1. MgSiO3 (R-3c): MACE-MPA-0+D3(BJ) (machine-learned potential) mean atomic volume 10.6 Å3/atom [experiment: MgSiO3 (Pbca): volume = 10.41 Å³/atom (diffraction)]
2. hexagonal Ca2PbCl6 (P-6): r2SCAN density 3.94 g cm⁻³, energy relative to competing phases 52 meV/atom, atomisation energy per atom 3.88 eV per atom
3. FeB-type YNi (Pnma): SevenNet-0 (machine-learned potential) mean atomic volume 20.2 Å3/atom [experiment: volume = 20.34 Å³/atom (diffraction)]
4. ZnSe, -0.8% axial strain in the [001] direction: PET-OMAD-S+D3(BJ) (machine-learned potential) strain-induced change in total energy 0.202 meV/atom, tension-positive uniaxial stress -0.369 GPa
5. MoTeO5 (Ima2): G0W0 with spin-orbit coupling calculated E_gap 4.18 eV
6. tetragonal Na2Li4S3 (I4/mmm): vdW-DF3-opt2 net magnetic moment μ 0.00 μB per atom
7. Li2Ca2(CO3)3 (R32): r2SCAN density 2.43 g cm⁻³, energy relative to competing phases 36 meV/atom, atomisation energy per atom 5.73 eV per atom
8. tetragonal Hg2GeSe4 (I-4): r2SCAN+rVV10 hole effective mass in the heaviest direction 0.68 m0, splitting between the top two valence bands at the VBM 0.00 eV, minimum energy separation to the next conduction band for states near the CBM 1.51 eV, minimum splitting between the top two valence bands near the VBM 0.00 eV, average effective mass of the heavier carrier 0.67 m0
9. trigonal LiTa2S4 (P-3m1): linear response in r2SCAN λep (r2SCAN) 0.66
10. wurtzite BeO (P63mc), external pressure of 12 GPa: Tersoff (force field) mean atomic volume 7.0 Å3/atom [experiment: BeO (P63mc) at ambient pressure: volume = 6.90 Å³/atom (diffraction)]
11. Pd3P2S8 (P-3m1): HSE06 calculated E_gap 2.73 eV [experiment: band gap = 2.12 eV]
12. trigonal ordered Ge0.25Si0.75 (P3m1), (0001) biaxial strain, ε∥ = -3%, ε⊥ = 0: GW (G₀W₀@PBE) calculated E_gap 0.80 eV